Within r2SCAN, the Rh-In-Ga compound RhInGa (space group P-62m) is found to have a states at the Fermi level of 0.29 per eV per atom.

Within r2SCAN, the Cl–Cl complex (Cl_O–Cl_O) in alpha-Al2O3 is found to have a lowest energy found relative to the nearest pair (charge +2, 3.79 Å apart) of 1.26 eV, a lowest energy found relative to the nearest pair (charge +2, 3.96 Å apart) of 0.25 eV and a lowest energy found relative to the nearest pair (charge +2, 4.34 Å apart) of 0.54 eV.

ZrOsP (space group P-62m) was studied in r2SCAN, where its permittivity at 633 nm (ε1) equals 13 and its permittivity at 633 nm (ε2) equals 20.

The (001) facet of tantalum hydride TaH (space group Cccm) (terminated by Ta over H) was studied in r2SCAN, where its work function equals 4.8 eV.

Cr2P5O16 (space group P2/c) was studied in r2SCAN, where its elongation of the equilibrium shape equals 1.04, its flatness of the equilibrium shape equals 1.2, its share of the equilibrium shape on its main form of face equals 32 %, its mean surface energy of the equilibrium shape equals 0.849 J/m² and its formation energy of a 5 nm particle equals -2.217 eV per atom.

Within r²SCAN+rVV10, W(110) on NbB(010) (CrB structure) is found to have a work of separation of 5.18 J/m², a work of adhesion (at most twice the metal's surface energy) of 5.18 J/m², a contact angle of 71 degrees and a spacing of 2.29 Å.

Within r²SCAN+U, Ni9O10 (space group P-1) is found to have a bulk over shear modulus of 1.93, a longitudinal sound speed of 7.06 km/s, a transverse sound speed of 3.91 km/s, a mean sound speed of 4.36 km/s, a Debye temperature of 614 K and a minimum lattice thermal conductivity of 1.9 W/(m K).

Within PET-OMat-S (machine-learned potential), LaCr2SiGeC (space group P4mm) is found to have a lowest optical phonon at the zone centre (negative if imaginary) of 149.7 cm⁻¹.

Within r²SCAN+rVV10, the (100) PF5 surface (space group I4/m) (terminated by half a plane of F over F) is found to have a computed gap at face of 7.37 eV.

Within HSE06, bixbyite Gd2O3 is found to have a lattice constant a of 10.802 Å. In the lab, it shows a = 10.82 Å (cubic, powder XRD).

Within r2SCAN, Ga6P3NSb2 (space group Cm) is found to have a density of states within about 0.4 eV of the Fermi level of 0.067 states/eV per atom and a highest zone-centre vibration of the computed cell of 519.8 cm⁻¹.

the Nb-Ru-Co compound Nb2Ru3Co (space group R-3m) was studied in MACE-MPA-0 (machine-learned potential), where its elastic constant C44 equals 46.22 GPa, its Poisson's ratio (Hill average) equals 0.397, its longitudinal speed of sound in a polycrystal equals 5.439 km/s, its transverse speed of sound in a polycrystal equals 2.245 km/s and its elastic Debye temperature equals 308.3 K.

the scandium gold aluminum carbide Sc2AuAlC (space group P4/mmm) was studied in r2SCAN, where its plasma frequency equals 4.55 eV, its rms Fermi velocity equals 4.89 ×10⁵ m/s, its resistivity times mean free path equals 12.6 ×10⁻¹⁶ Ω m², its lowest plasma frequency equals 4.52 eV, its highest plasma frequency equals 4.60 eV and its resistivity times mean free path along best axis equals 11.3 ×10⁻¹⁶ Ω m².

Within MACE-MPA-0 (machine-learned potential), the Ba-La-Zn-In compound BaLaZn2In2 (space group P-3m1) is found to have a shear modulus (Hill average) of 21.98 GPa, a Young's modulus (Hill average) of 53.65 GPa, a highest zone-centre vibration of the computed cell of 149.8 cm⁻¹, a Poisson's ratio (Hill average) of 0.220, a longitudinal speed of sound in a polycrystal of 3.177 km/s and a transverse speed of sound in a polycrystal of 1.903 km/s.

the cesium thallium hafnium bromide CsTlHfBr6 (space group P-31c) was studied in r²SCAN+rVV10, where its formation energy equals -1.5 eV per atom.

Within r2SCAN, nickel disilicide on a gallium nitride (0001) substrate is found to have an interface energy of 1.45 J/m².

the Pd-Au-Ga compound Pd3Au2Ga8 (space group Cmmm) was studied in r2SCAN, where its volume equals 17 Å³ per atom.

Within HSE06, Be4TeO7 (space group P63mc) (temperature: 300) is found to have a lattice thermal conductivity in its best direction at 300 K by the Boltzmann equation in HSE06 of 62.45 W/(m K), a mean lattice thermal conductivity with one isotope of each element at 300 K by the Boltzmann equation in HSE06 of 62.92 W/(m K), a share of the heat-carrying phonons' scattering that is by four-phonon collisions at 300 K by the Boltzmann equation in HSE06 of 2.0 %, a free path beyond which half of the heat is carried at 300 K by the Boltzmann equation in HSE06 of 222.7 nm, a lattice thermal conductivity along a at 300 K by the Boltzmann equation in HSE06 of 62.45 W/(m K) and a lattice thermal conductivity along b at 300 K by the Boltzmann equation in HSE06 of 62.45 W/(m K).

Within r²SCAN+U, the francium cobalt fluoride Fr2CoF6 (space group Fm-3m) is found to have an other spins edge below the valence band top of 0.35 eV and an other spins edge above the conduction band bottom of 0.47 eV.

Within HSEsol, the tantalum tungsten vanadium sulfide TaWV2S8 (space group Pmm2) (+1.6% biaxial strain parallel to (010)) is found to have a largest spin moment on one atom of 1.468 μB.

Mg substituting for Al (Mg_Al) in zinc gallium aluminum selenide Zn3GaAlSe6 (space group R3) was studied in r²SCAN with HSE06 band edges (remark: further charges may be stable), where its transition level above valence band (0/-1) equals 0.45 eV and its transition level below conduction band (0/-1) equals 2.13 eV.

Within r²SCAN+U and HSE06, the bismuth iron aluminum oxide Bi2FeAlO6 (space group R3) is found to have a largest longitudinal e of 5.65 C/m², a largest longitudinal d of 91.5 pC/N, a largest shear d of 180 pC/N, a size of hydrostatic d of 28.5 pC/N, a largest longitudinal g of 101 mV m/N and a largest thickness coupling k2 of 37.4 %.

NaGeAsSe3 (space group P2_1/m) was studied in r²SCAN+rVV10 shifted to the HSE06 gap, where its computed onset above band gap equals 0.21 eV, its onset of direct absorption at 10 per μm equals 1.76 eV, its direct absorption at 589 nm equals 19 per μm and its efficiency of an ideal solar cell 0.5 μm thick by direct absorption equals 26.4 %.

aluminum lithium oxide glass (Li/(Al+Li) = 0.31) was studied in r²SCAN+rVV10 (remark: a learned potential made the glass), where its density equals 2.794 g/cm³, its Young's modulus equals 126.178 GPa, its mean coordination of the cations equals 4.250, its mean bond length equals 1.841 Å and its formation energy equals -3.030 eV/atom.

the Ca-Zn-Al compound Ca3Zn4Al2 (space group C2/m) was studied in r2SCAN, where its elastic constant (C11) equals 80.1 GPa, its elastic constant (C12) equals 42.2 GPa, its elastic constant (C13) equals 28.9 GPa, its elastic constant (C22) equals 103 GPa, its elastic constant (C23) equals 27.5 GPa and its elastic constant (C33) equals 85.1 GPa.

CmBr3 (space group Cmcm) was studied in HSE06, where its computed layer band gap equals 4.27 eV.

the aluminum telluride Al7Te10 (space group R32) was studied in HSE06, where its computed least direct gap equals 2.16 eV, its computed band gap with spin-orbit coupling equals 2.02 eV and its computed least direct gap with spin-orbit coupling equals 2.05 eV.

the La-Mg-Ni compound LaMgNi10 (space group Pmmm) was studied in r2SCAN, where its magnetic moment equals 0.4 μB per atom.

Within PET-OMat-S+D3(BJ) (machine-learned potential), Mg3HgZn2S2Se4 (space group P1) is found to have a formation energy of -0.9 eV per atom.

Cs2CaZn2O4 (space group C2/m) was studied in r²SCAN shifted to the HSE06 gap, where its refractive index at 589 nm (nearly perpendicular to the ab plane) equals 1.88, its refractive index at 589 nm (along b) equals 1.92 and its refractive index at 589 nm (at 6° from a) equals 1.92.

the La-Ti-Mn compound LaTi2Mn3 (space group P4/mmm) was studied in r2SCAN (remark: doubtful), where its magnetic moment equals 1.2 μB per atom.

C16H16 (space group P-4n2) was studied in r²SCAN+rVV10 shifted to the HSE06 gap, where its refractive index at long wavelengths equals 1.83, its electronic permittivity equals 3.34, its refractive index at 589 nm equals 1.88, its birefringence at long wavelengths equals 0.218, its birefringence at 589 nm equals 0.252 and its Abbe number equals 22.